Computed values

SiGe [No. 194] was studied in MACE-MPA-0 (machine-learned potential), where its Voigt–Reuss–Hill shear modulus equals 21.51 GPa, its isotropic Young's modulus in the Voigt–Reuss–Hill (VRH) scheme equals 59.00 GPa and its relative energy E_rel (reference: Cm structure) equals 341.0 meV atom⁻¹.
SnMgCs2Br6 [No. 225] was studied in DFT (r2SCAN), where its total magnetic moment per atom equals 0.00 μB per atom.
Within PET-OMat-S+D3(BJ) (machine-learned potential), zinc-blende ZnSe (+2% biaxial strain in the (111) plane) is found to have a ΔE vs. the undeformed cell of 7.076 meV atom⁻¹ and a half-trace of the in-plane stress tensor (compression negative) of 2.409 GPa.
Within DFT (PBEsol), Ga3P2As [No. 44] is found to have a computed band gap of 1.30 eV.
A 2D form of graphite (carbon) [No. 194] (1 layer) was studied in DFT-LDA, where its cleaving energy equals 0.17 J/m^2.
Al4OsNi3 [No. 229] was studied in vdW-DF-C09, where its ΔH_f equals -0.57 eV atom⁻¹.
AgO2 [No. 58] was studied in DFT (r2SCAN), where its cell volume per atom equals 12.5 Å^3/atom.
antifluorite potassium sulfide was studied in GW (G₀W₀@PBE), where its computed smallest valence-to-conduction band gap at the same k-point equals 4.304 eV.
Within GW (G₀W₀@PBE), zinc-blende ZnO (+1% biaxial strain in the (001) plane) is found to have a computed band gap of 1.76 eV. Measurements on unstrained ZnO (zinc blende, F-43m) find a band gap of 3.27 eV.
Within DFT (r2SCAN), Y2NiIr6 [R-3m] is found to have a ΔH_f of -0.57 eV atom⁻¹.
Within r2SCAN+rVV10, ZnCdSe2 [No. 156] is found to have a decomposition energy ΔE_d (compound minus competing phases) of 26 meV atom⁻¹.
Na3Sb(AsF6)2F6 [P312] was studied in DFT (r2SCAN), where its ΔH_f equals -2.63 eV atom⁻¹.
InGaAlAs3 [Imm2] was studied in HSE06@PBE, where its computed band gap equals 1.25 eV.
a Ga2PtIrBa2(10-1) slab [No. 4] was studied in r2SCAN+rVV10, where its WF equals 2.28 eV.
tetragonal yttrium dicarbide [No. 139] was studied in DFT (r2SCAN), where its electronic DOS in a window of about ±0.2 eV centered on the Fermi energy equals 0.249 states/eV per atom, its ⟨v_F⟩ equals 9.603 10⁵ m/s, its Drude plasma energy ħω_p averaged over directions equals 6.955 eV, its ħω_p,ab equals 6.413 eV, its intraband plasma frequency ω_p (E ∥ c) equals 7.928 eV and its direction-averaged resistivity scaling figure of merit (ρ_0λ) equals 10.66 10⁻¹⁶ Ω m².
Within hybrid DFT (HSE06), Sn3SF4 [No. 146] is found to have a computed band gap of 2.80 eV.
In3GaS4 [P-6m2] was studied in DFT (r2SCAN), where its ρ_calc equals 4.29 g/cm^3 and its E_coh per atom equals 3.43 eV atom⁻¹.
Within r2SCAN+rVV10, Ba5As3 [No. 193] is found to have a maximum local moment m_max of 0.06 Bohr magnetons and a μ_0M_s of 0.04 T.
Within r2SCAN+rVV10, ZrSnTe [P4/nmm] is found to have a computed band gap of 0.00 eV.
CsCl-type ZnY (+1.5% uniaxial strain along [001]) was studied in MACE-MPA-0 (machine-learned potential), where its cell volume per atom equals 23.0 Å^3/atom. Measurements on unstrained ZnY (Pm-3m) find a volume of 22.90 Å³/atom (diffraction).
B6P (boron subphosphide) [No. 166] was studied in DFT (r2SCAN), where its ρ_calc equals 2.61 g/cm^3, its decomposition energy ΔE_d (compound minus competing phases) equals -187 meV atom⁻¹ and its E_coh per atom equals 6.12 eV atom⁻¹. When it is measured, the density is 2.6 g/cm³ (rhombohedral).
HfSiC2 [No. 115] (-2% biaxial strain in the (001) plane) was studied in DFT (r2SCAN), where its cell volume per atom equals 12.7 Å^3/atom.
Within DFT (PBEsol), rock-salt BaTe [Fm-3m] is found to have an electron band mass of 0.34 m0.
Na2ZnSnS4 [I-4] was studied in r2SCAN, static, by perturbation theory, where its powder d_eff in the static limit equals 10.73 pm/V and its maximum static SHG coefficient for parallel polarizations equals 14.66 pm/V.